Compound  Space group  System  Method  Remark  Result  lab value
CsRbHfCl6  P3m1  -  r²SCAN  -  ΔEf -2.31 eV/atom  -
ZrB6  Pm-3m  -  PBE  -  ρ_calc 3.90 g/cm3; E_hull (compound itself excluded from the hull) 413 meV atom⁻¹; atomisation energy per atom 6.27 eV/atom; total DOS at the Fermi energy 0.26 per eV per atom  -
zincblende cadmium telluride  -  -  PBEsol on HSE06 bands with spin–orbit coupling  -  directionally averaged electron mobility at room temperature 1290 cm²/(V s); longitudinal electron mobility (parallel to stress, 300 K) 1290 cm²/(V s); mean transverse electron mobility (⊥ to the loading axis, 300 K) 1290 cm²/(V s); hole mobility μh at room temperature (averaged over directions) 102.8 cm²/(V s); longitudinal hole mobility μh (along the stress, T = 300 K) 102.8 cm²/(V s); μp (⊥ stress, avg., 300 K) 102.8 cm²/(V s)  electron mobility 1050 cm²/(V s) (zincblende, 300 K, high purity), hole mobility 100 cm²/(V s) (295 K)
PdSiO2F2  Cmcm  -  r2SCAN+rVV10  -  calculated VBM–CBM gap 1.31 eV  -
Cu2Ga2Se3S  C2  -  HSE06  -  calculated VBM–CBM gap 1.55 eV  CuGaS0.5Se1.5 (alloy, I-42d): band gap 1.87 eV (experimental value quoted from Samanta)
zincblende aluminum antimonide  -  under an applied pressure of 0.5 GPa  PBEsol  -  Hill shear modulus 29.25 GPa; Young's modulus E in the Hill approximation 74.77 GPa; c11 83.02 GPa; c12 42.79 GPa; c44 37.59 GPa  AlSb (F-43m) at ambient pressure: shear modulus 31.9 GPa, C12 44.27 GPa (single crystal, 300 K), C44 41.6 GPa (300 K); AlSb (sphalerite, F-43m) at ambient pressure: C11 89.39 GPa (300 K, ultrasonic wave propagation); AlSb (zincblende, F-43m) at ambient pressure: Young's modulus 79.4 GPa (isotropic polycrystal average)
YScAlN3  P3m1  -  PBEsol  doubtful: the gap is so narrow that the bands may be inverted  mh* (harmonic average over directions) 0.418 m0  -
SrBe(OH)4  P2_1  -  r²SCAN  -  ρ_calc 3.08 g/cm3; E_hull (compound itself excluded from the hull) 24 meV atom⁻¹; atomisation energy per atom 4.51 eV/atom  -